Simulation summary

When ScZr$_{2}$NiIr$_{2}$Al$_{3}$ (space group Amm2, orthorhombic) is calculated with r2SCAN meta-GGA, the Sc 3d PDOS at E$_{F}$ (states/eV/Sc atom) is 0.69, the Zr 4d PDOS at E$_{F}$ (states/eV/Zr atom) is 0.66, the Ni 3d PDOS at E$_{F}$ (states/eV/Ni atom) is 0.42, the Ir 5d PDOS at E$_{F}$ (states/eV/Ir atom) is 0.40 and the Al 3p PDOS at E$_{F}$ (states/eV/Al atom) is 0.47. When platinum tetrafluoride (space group Fdd2, orthorhombic) is calculated with r2SCAN meta-GGA (remark: signs depend on the cell's orientation), the electronic term of the EO tensor element r$_{51}$ is 5.07 pm/V, the electronic term of the EO tensor element r$_{13}$ is 3.83 pm/V, the electronic term of the EO tensor element r$_{42}$ is 4.12 pm/V, the electronic term of the EO tensor element r$_{23}$ is 3.11 pm/V and the electronic term of the EO tensor element r$_{33}$ is -0.38 pm/V. We ran r2SCAN meta-GGA on Ti$_{2}$WAl (space group P4/mmm, tetragonal) and found that its Ti 3d PDOS at E$_{F}$ (states/eV/Ti atom) is 0.60, its W 5d PDOS at E$_{F}$ (states/eV/W atom) is 0.49 and its Al 3p PDOS at E$_{F}$ (states/eV/Al atom) is 0.25. We ran r2SCAN meta-GGA on KNpGeO$_{5}$ (space group C2/c, monoclinic) and found that its formation energy from the elements is -2.54 eV/atom. We ran r2SCAN meta-GGA on CaPtSi (space group P2$_{1}$/c, monoclinic) and found that its shear modulus μ is 36 GPa and its modulus of elasticity is 91 GPa. We ran r2SCAN meta-GGA on Rb$_{3}$KAg$_{2}$H$_{6}$ (space group P-3m1, trigonal) and found that its V$_{zz}$(H) is 0.66 ×10²¹ V/m², its H-site field-gradient asymmetry parameter is 0.19, its magnitude of C$_{Q}$(H) is 0.046 MHz and its highest nuclear quadrupole resonance frequency of hydrogen is 0.036 MHz. When the hydrogen interstitial in ilmenite TiSnO$_{3}$ is calculated with r2SCAN+rVV10 with HSE06 band edges (remark: further charges may be stable), the (1+/1-) level relative to the valence band maximum is 1.25 eV. When a monoclinic Y$_{2}$SiO$_{5}$(10-1)/cubic BeS(111)B junction is calculated with r2SCAN+rVV10, the work of separation is 1.75 J m-2, the minimum interfacial distance is 1.55 Å and the interfacial dipole energy is -2.86 eV. We ran r2SCAN meta-GGA on HfMnNi$_{6}$ (space group P6$_{3}$/mmc, hexagonal) and found that its magnetization M is 0.70 Bohr magnetons per atom. When BaLa$_{3}$Mg$_{4}$ (space group Pmmm, orthorhombic) is calculated with r2SCAN meta-GGA, the interband imaginary permittivity ε″ at 3 eV is 9.1 and the interband imaginary permittivity ε″ at 5 eV is 5.1. We ran r2SCAN meta-GGA on Ca$_{2}$Pd$_{6}$Te (space group C2/m, monoclinic) and found that its ρλ along the worst axis is 23.7 ×10⁻¹⁶ Ω m². We ran PET-OMAD-S+D3(BJ) (machine-learned potential) on In2Al4As3P3 (space group P3m1) (remark: without LO-TO splitting) and found that its ω$_{max}$(Γ) is 452 cm⁻¹. We ran PBEsol+DMFT on RuCo4Ni5 (space group P3m1) and found that its maximum dynamically screened moment of a d shell in the paramagnetic state is 1.021 μ_B, its largest instantaneous d-electron local moment is 1.688 μ_B and its effective mass enhancement is 2.190. We ran r2SCAN meta-GGA on Y$_{2}$CoNiAl$_{4}$ (space group Amm2, orthorhombic) and found that its second-order elastic constant C$_{44}$ is 45.0 GPa, its second-order elastic constant C$_{55}$ is 64.2 GPa and its second-order elastic constant C$_{66}$ is 101 GPa. We ran r2SCAN+rVV10 on PbInBr$_{3}$ (space group P2$_{1}$/m, monoclinic) and found that its hull distance is 47 meV/atom, its atomisation energy per atom is 2.93 eV/atom, its volumetric mass density is 5.30 g/cm^3 and its formation energy E$_{f}$ calculated with spin–orbit coupling (SOC) is -0.831 eV/atom. When TiFeRuGe (space group F-43m, cubic) (at 300 K) is calculated with r2SCAN meta-GGA, the third- to second-order force ratio F$_{3}$/F$_{2}$ in percent at classical thermal displacements is 11, the % of heat-carrying phonon scattering from 4ph processes is 7 and the percentage contribution of tunneling to thermal conductivity is 0.00. When C$_{5}$H$_{5}$CuN$_{4}$ (space group Pca2$_{1}$, orthorhombic) is calculated with HSE06 hybrid DFT, the calculated band gap is 3.02 eV. We ran HSE06 hybrid DFT on As on Ti's site in TiAs2O7 (space group C2/c) and found that its (1+/1-) level relative to the valence band maximum is 3.31 eV and its (1+/1-) level's depth below the conduction band minimum is 1.27 eV. When a manganese dopant on a tin site in MgHgSn$_{2}$As$_{4}$ (space group I-4, tetragonal) (site 2b at 0 0 0.5, in the growth that favours it most) is calculated with r2SCAN+rVV10 with HSE06 band edges (remark: further charges may be stable), the midgap formation energy is 1.46 eV. We ran optB88-vdW on La$_{3}$LuSe$_{6}$ (space group Pnnm, orthorhombic) and found that its calculated band gap is 0.49 eV. In experiments on it, the band gap is 1.26 eV (powder, diffuse reflectance). When NbOI3 (space group C2) (at 300 K) is calculated with r2SCAN+rVV10, the lattice contribution to the thermal conductivity parallel to a is 0.44 W/(m·K), the κ$_{L}$ along b is 7.5 W/(m·K) and the phonon thermal conductivity parallel to c is 0.46 W/(m·K). We ran r2SCAN+rVV10 on Sr$_{2}$In$_{3}$Bi$_{2}$ (space group C2/m, monoclinic) and found that its second-order elastic constant C$_{44}$ is 10.4 GPa, its second-order elastic constant C$_{55}$ is 5.2 GPa, its second-order elastic constant C$_{66}$ is 5.5 GPa, its second-order elastic constant C$_{15}$ is -7.2 GPa, its second-order elastic constant C$_{25}$ is 1.2 GPa and its second-order elastic constant C$_{35}$ is 1.6 GPa. We ran r2SCAN+rVV10 on a-Ge$_{42}$Si$_{22}$Te$_{36}$ (remark: a learned potential made the glass; its conductivities tend to be high) and found that its minimum thermal conductivity at 300 K (Cahill-Pohl model) is 0.42 W/(m·K), its Cahill–Pohl κ$_{min}$(T → ∞) is 0.43 W/(m·K), its longitudinal speed of sound is 3.33 km/s and its S-wave velocity is 1.92 km/s. We ran r2SCAN+rVV10 on C$_{18}$H$_{18}$Br$_{2}$O$_{10}$ (space group P-1, triclinic) and found that its Br 4p orbital occupancy per atom is 5.0 and its DOS-weighted average of E − E$_{VBM}$ over occupied Br 4p states is -2.65 eV. When YMgIn (space group P-62m, hexagonal) is calculated with r2SCAN meta-GGA, the mean Bader effective charge Q$_{B}$ of Y is 1.51 e, the mean Bader effective charge Q$_{B}$ of Mg is 1.35 e and the mean Bader effective charge Q$_{B}$ of In is -2.86 e. When MnPbLi₂I₆ (space group R3) is calculated with r2SCAN+U+rVV10, the calculated band gap is 3.05 eV. We ran r2SCAN meta-GGA on Rh5ZnGa4 (space group P4/mmm) and found that its shear modulus μ is 90.8 GPa, its modulus of elasticity is 238 GPa, its Poisson's coefficient ν is 0.31, its volumetric mass density is 10.6 g/cm^3, its inverse volume compressibility is 209 GPa and its universal anisotropy index (5G_V/G$_{R}$ + K$_{V}$/K$_{R}$ − 6) is 0.00. When YCuAu$_{4}$ (space group R3m, rhombohedral) is calculated with r2SCAN meta-GGA, the room-temperature resistivity is 72.7 μΩ cm. When BaEu$_{2}$PdO$_{5}$ (space group P4/mbm, tetragonal) is calculated with r2SCAN meta-GGA, the hull distance is 0.0 meV/atom, the atomisation energy per atom is 5.31 eV/atom and the volumetric mass density is 7.97 g/cm^3. We ran r2SCAN+rVV10 on La$_{6}$Bi$_{2}$Te$_{3}$S (space group C2/m, monoclinic) and found that its g(E$_{F}$) is 0.33 per eV per atom. We ran r2SCANh on the neutral tellurium vacancy in CdZn$_{4}$Te$_{5}$ (space group I-4, tetragonal) (Te-rich) and found that its formation energy is 3.24 eV. We ran r2SCAN meta-GGA on Nb2Zn3Ga (space group R-3m) and found that its formation energy from the elements is -0.30 eV/atom.